DFT results

compound; space group; case; method; volume [Å³ per atom]; expt.
K2 Mn1 O2; Immm; -; HSE; 16.4; -
Au2 S1; Pn-3m; under biaxial strain of +1% in the (001) plane; PBEsol+D3; 23.5; unstrained Au2 S1 (Pn-3m): volume 21.09 Å³/atom (diffraction)